With PBEsol, we obtain for Fe5Pb (P-3m1) (no spin) a lattice parameter a of 4.000 Å, a unit-cell parameter c of 5.379 Å and a D$_{calc}$ of 10.84 g cm⁻³.
Calculations on CuAsSe (Pbcn) with r2SCAN yield a lattice parameter a of 11.79 Å, a cell parameter along the b axis of 6.783 Å, a unit-cell parameter c of 19.27 Å, a D$_{calc}$ of 5.626 g cm⁻³ and a mean nearest-neighbour distance of 2.365 Å. In experiments on it, a = 11.75, b = 6.79, c = 19.21 Å (diffraction, on the paper's own axes) and the density is 5.5 g/cm³ (single crystal, measured density).